When NiCdPbO<sub>4</sub> in Imma is calculated with r2SCAN+U, the AFM ordering temperature (T<sub>N</sub>) is 15 K, the T<sub>MFA</sub> is 21 K, the asymptotic Curie temperature is -21 K, the spin wave (SW) bandwidth W<sub>SW</sub> is 9.8 meV, the maximum magnon velocity v<sub>max</sub> is 3.7 km s⁻¹ and the lowest magnon velocity is 1.6 km s⁻¹. When Ga<sub>2</sub>Cs<sub>3</sub>F<sub>9</sub> in P6<sub>3</sub>/mmc is calculated with r2SCAN, the volume is 18 A^3/atom. In the lab, Ga2Cs3F9 (P63cm) shows a volume of 18.22 Å³/atom (diffraction).